DFT results

Ti2TaPd9 intermetallic [#123] by r2SCAN => formation energy -0.55 eV/atom
CaSeO3 (10-1) [#14], top layer O, then O and CaO, from the bulk band edges by HSE06 => surface ionization energy 7.54 eV
Si5C3Ge2 [#44] by OFR2 (remark: doubtful: it relaxed to a cell whose proportions differ from the given one's by over 8%) => formation energy 0.11 eV/atom
thortveitite-type Y2Si2O7 by HSE06 => volume 13.0 Å³/atom [measured: volume 12.92 Å³/atom (280 K, diffraction)]
Sr2AuAg3Al4 intermetallic [#115], neutral aluminum-on-silver antisite defect (Al_Ag) (5-fold site), 30-atom cell by r²SCAN+SOC => density of states within about 0.4 eV of the Fermi level 0.423 states/eV per atom
KNa2O2H [#107], chlorine-on-oxygen substitution (Cl_O), site 2a at 0 0 0.36, in the growth that favours it most by r²SCAN with HSE06 band edges => formation energy with Fermi level at valence band top (charge +1) -1.29 eV, formation energy with Fermi level at valence band top (charge 0) 2.51 eV, formation energy with Fermi level at valence band top (charge -1) 6.51 eV
Ni13Al2 [P-1] by r2SCAN => bulk modulus 203 GPa
cubic K3Sb, potassium-site vacancy (V_K), site 8c at 0.25 0.25 0.25 by r²SCAN+rVV10 with HSE06 band edges (remark: further charges may be stable) => transition level above valence band (0/-1) 0.42 eV, transition level below conduction band (0/-1) 1.05 eV
TiPtSi2 (titanium platinum silicide) [#47], -1% uniaxial strain along [010] by r2SCAN => longest distance from Ti to its first shell of neighbours 2.841 Å, mean transverse strain 0.541 %
Fe10OF19 [#38] by r²SCAN+U => electrons per atom (filled shells, Fe 3d) 6.1, band centre from the valence band top (filled shells, Fe 3d) -3.81 eV, electrons per atom (filled shells, O 2p) 5.2, band centre from the valence band top (filled shells, O 2p) -3.58 eV, electrons per atom (filled shells, F 2p) 5.7, band centre from the valence band top (filled shells, F 2p) -5.75 eV
Pm-3m Ca3SnO(110) with a F-43m InAs(110) overlayer by r²SCAN+rVV10 with HSE06 band edges => valence offset (film less substrate) -0.938 eV, conduction offset (film less substrate) -0.888 eV
TbBiCl6 (terbium bismuth chloride) [#5] by r²SCAN+rVV10 => nearest neighbours (Tb–Cl) 2.66 Å, nearest neighbours (Bi–Cl) 2.72 Å
La6Co3Ag intermetallic [#11] by r2SCAN => volume 28.0 Å³/atom
Ra2MnCl6 [P21/c] by r²SCAN+U+rVV10 (remark: without LO-TO splitting) => highest zone-center phonon 244 cm-1
BaZnGa intermetallic [#64] by r2SCAN => formation energy -0.37 eV/atom
Y2Au2Te (yttrium gold telluride) [#38] by LDA => density of states within about 0.4 eV of the Fermi level 0.808 states/eV per atom